First-principles data

Task: estimate the r2SCAN meta-GGA result for NiRh2Te4 (C2/m).
Answer: heat of formation -0.36 eV atom⁻¹

Q: What does HSE06 hybrid DFT give for SrCaO4 (C2)?
A: The theoretical Eg (direct) is 5.60 eV.

Q: What does r2SCAN meta-GGA give for ZnAu2Y4 (R-3m)?
A: The density of states at the Fermi level with spin-orbit coupling is 0.56 per eV per atom.

Task: estimate the r2SCAN meta-GGA result for UAsSe (P4/nmm).
Answer: magnetization M 0.89 μ_B/atom
Experiment gives it a saturation moment per atom of 0.43 μB (4.2 K, spontaneous moment from easy-axis magnetisation).